r2SCAN+U gives monoclinic CoLaNaO6W (P2_1, no. 4) an electric field gradient Vzz at Na of -0.59 ×10²¹ V/m², a Na quadrupolar asymmetry parameter ηQ of 0.36, a magnitude of CQ(Na) of 1.49 MHz, a highest-frequency Na NQR line of 0.759 MHz, an electric field gradient Vzz at La of -10.8 ×10²¹ V/m² and a La quadrupolar asymmetry parameter ηQ of 0.09. DFT-r2SCAN gives trigonal AuSbSn (P3m1, no. 156) a mean atomic volume of 25 Å^3/atom. Measurements on CuNbO3 (C2/m) find a band gap of 1.89 eV (powder, diffuse reflectance). r2SCAN+D3(BJ)-ATM predicts that CuNbO3 (P-1) has a calculated Eg of 1.4 eV. r2SCAN with spin–orbit coupling predicts that hole carriers in orthorhombic Ca3InP3 (Pnma, no. 62) has a thermoelectric power (TEP) at 900 K with doping of 1e+18 per cubic centimetre of 637 μV/K, a thermoelectric power (TEP) at 900 K with doping of 1e+19 per cubic centimetre of 441 μV/K, a thermoelectric power (TEP) at 900 K with doping of 1e+20 per cubic centimetre of 251 μV/K and a thermoelectric power (TEP) at 900 K with doping of 1e+21 per cubic centimetre of 102 μV/K. DFT-r2SCAN gives orthorhombic CaGePd2 (Cmcm, no. 63) a plasma energy of 4.42 eV, a square root of the mean-square Fermi velocity of 6.09 ×10⁵ m/s, a resistivity–mean free path product (ρλ) of 16.6 ×10⁻¹⁶ Ω m², a minimum plasma frequency of 2.17 eV, a maximum plasma energy ħω_p of 5.20 eV and a ρ0λ along the best axis of 12.1 ×10⁻¹⁶ Ω m². vdW-DF3-opt2 gives a substitutional I impurity at the Te site (ITe) (site 1 of 3) in monoclinic hafnium tritelluride (P2_1/m, no. 11) (substituted fraction x = 1/24) a density of states N(E) averaged over approximately EF ± 0.4 eV of 0.315 states/eV per atom. DFT-HSE06 gives a random alloy of ZnSiAs0.75P1.25 (I-42d) a calculated band gap with SOC of 1.79 eV and a calculated bowing parameter b of the energy gap of 0.36 eV. CHGNet 0.3.0 (machine-learned potential) gives SnGe4 (R3m) (at 3 GPa) (remark: doubtful: it relaxed to a cell whose proportions differ from the given one's by over 8%; without LO-TO splitting) a top zone-centre optical mode of 213 cm^-1. r2SCAN+D3(BJ)-ATM predicts that a neutral Mg antisite on the Zr site (MgZr) (site 5 of 5) in tetragonal HfMg3Zr12 (P4/mmm, no. 123) (supercell of 32 atoms) has a density of states N(E) averaged over approximately EF ± 0.4 eV of 1.063 states/eV per atom. MACE-MPA-0 (machine-learned potential) predicts that orthorhombic AlPt2 (Cmc2_1, no. 36) has a frequency of the lowest Γ-point optical mode (negative values denote imaginary frequencies) of 47.85 cm^-1. In the lab, CrSi2 (P6222) shows a refractive index of 5.697 (at 13776 nm, polycrystalline film). In the lab, CrSi2 (P6422) shows an electronic permittivity of 30 (optical reflectivity). DFT-HSE06 predicts that orthorhombic chromium disilicide (Fddd, no. 70) has an optical dielectric constant of 28.4, a real part of the refractive index of 5.33, an optical anisotropy Δn of 1.776, a sub-bandgap reflectance of 0.468 and an electronic polarizability volume of 7.46 Å³ per formula unit. DFT-r2SCAN predicts that monoclinic As2Nb2V3 (C2/m, no. 12) has a ρ × λ (worst axis) of 20.6 ×10⁻¹⁶ Ω m² and a transport spin polarisation of -14 %. DFT-r2SCAN predicts that orthorhombic Ba3GeIn (Fmmm, no. 69) has a first-neighbor distance r(In–In) of 2.81 Å and a distance between the nearest barium and germanium atoms of 3.40 Å. DFT-r2SCAN predicts that olivine-type Mg2S4Si (remark: without LO-TO splitting) has a top zone-centre optical mode of 565 cm^-1. DFT-r2SCAN predicts that a (221)-oriented surface of CsCl-type RhSc has an E_surf of 2.0 J m⁻². r2SCAN with HSE06 band edges predicts that a substitutional Mn impurity at the Mg site (MnMg) in cubic magnesium arsenide (Ia-3, no. 206) (under the most favorable growth conditions for the defect) (remark: further charges may be stable) has a ΔEf(q = -1) with the Fermi energy at the VBM of 2.54 eV. r2SCAN with spin–orbit coupling gives free carriers (electrons) in trigonal BaSn2 (P-3m1, no. 164) (remark: The undoped crystal's own electrons and holes change the coefficient by 10 μV/K or more up to 10²⁰ per cm³ at 300 K, up to 10²⁰ at 600 K and up to 10²⁰ at 900 K, and the second set's often at heavier doping and lower temperature too. Those values, of which some even have their sign reversed, hang on the overlap, and on giving electrons and holes the same relaxation time. r2SCAN can close a real gap. HSE06 gives these bands no gap) a maximum S²σ/τ at room temperature for abs(S) ≥ 100 μV/K of 24 ×10¹⁰ W/(m K² s). DFT-r2SCAN predicts that orthorhombic As4Be9Te6Zn3 (C222, no. 21) has a compression modulus of 65 GPa. r2SCAN+rVV10 predicts that tetragonal BeGeK2Te4 (I-42m, no. 121) has a D_calc of 4.59 g/cm^3, an energy above the convex hull of competing phases of 14 meV per atom and an E_coh per atom of 3.13 eV atom⁻¹. DFT-r2SCAN gives monoclinic S2SbSc3 (C2/c, no. 15) a compression modulus of 87 GPa. r2SCAN+U+rVV10 predicts that monoclinic Cl2H6MnN2 (C2/m, no. 12) has a distance between the nearest nitrogen and hydrogen atoms of 1.02 Å, a distance between the nearest manganese and nitrogen atoms of 2.19 Å and a distance between the nearest hydrogen and chlorine atoms of 2.47 Å. HSE06+BSE predicts that BaZrAsPO8 (Cm) has an electron–hole binding energy of the lowest direct excitonic state of 1.207 eV, an energy of the first bright exciton of 4.773 eV and a n at 589 nm including e–h interaction of 1.841. PET-OMat-S+D3(BJ) (machine-learned potential) predicts that trigonal Pt2S3Se3Sn (P3m1, no. 156) (biaxial ε∥ = -0.8%, (0001) plane) (remark: doubtful: it relaxed to a cell whose proportions differ from the given one's by over 8%) has an energy relative to the unstrained structure of 1.422 meV per atom and a direction-averaged in-plane stress σip (positive for tension) of -1.414 GPa. DFT-r2SCAN predicts that monoclinic Au9BaZn3 (C2/m, no. 12) has a Ba 5d PDOS at EF (states/eV/Ba atom) of 0.43, an Au 5d PDOS at EF (states/eV/Au atom) of 0.070 and a Zn 3d PDOS at EF (states/eV/Zn atom) of 0.007.